{"compound": "Ca3 Ge1 Ni7 Si1", "space_group": "R-3m, #166", "system": "R-3m order with 0% unlike pairs", "method": "GGA-PBEsol", "V/N [Å^3/atom]": 14.5}
{"compound": "intermetallic Zr2CuAg", "space_group": "P4mm, #99", "method": "r2SCAN meta-GGA", "V/N [Å^3/atom]": 18.7}
{"compound": "intermetallic CrRuGa", "space_group": "I4mm, #107", "method": "r2SCAN meta-GGA", "V/N [Å^3/atom]": 13.6}
{"compound": "As5 Bi3 Cd1 Ge3 O24", "space_group": "P3, #143", "method": "HSE06 hybrid DFT", "V/N [Å^3/atom]": 11.7}
{"compound": "alpha-iron sesquioxide", "method": "MS2", "V/N [Å^3/atom]": 8.8, "measured": "volume 10.06 Å³/atom (diffraction)"}
{"compound": "Sr2HoCu2GaO7", "space_group": "Ima2", "method": "r2SCAN meta-GGA", "V/N [Å^3/atom]": 12.8}
{"compound": "strontium iron oxide (Sr2Fe3O5)", "space_group": "Cmmm, #65", "method": "HSE06 hybrid DFT", "V/N [Å^3/atom]": 14.1}
{"compound": "barium rhodium germanide (BaRhGe3)", "space_group": "I4mm, #107", "method": "r2SCAN meta-GGA", "V/N [Å^3/atom]": 21.2}
{"compound": "sodium lithium tin oxide (NaLiSnO3)", "space_group": "C2/m, #12", "method": "r2SCAN meta-GGA", "V/N [Å^3/atom]": 11.0}
{"compound": "barium lanthanum zinc oxide (BaLa2ZnO5)", "space_group": "I4/mcm, #140", "method": "HSEsol", "V/N [Å^3/atom]": 14.8, "measured": "volume 15.37 Å³/atom (diffraction)"}
{"compound": "InTa0.35Nb0.65O4", "space_group": "P2/c, #13", "system": "substitutionally disordered alloy", "method": "r2SCAN meta-GGA", "V/N [Å^3/atom]": 12.1}
{"compound": "zircon-type scandium orthovanadate", "space_group": "I4_1/amd, #141", "method": "HSE06 hybrid DFT", "V/N [Å^3/atom]": 11.7, "measured": "volume 11.79 Å³/atom (296 K, diffraction)"}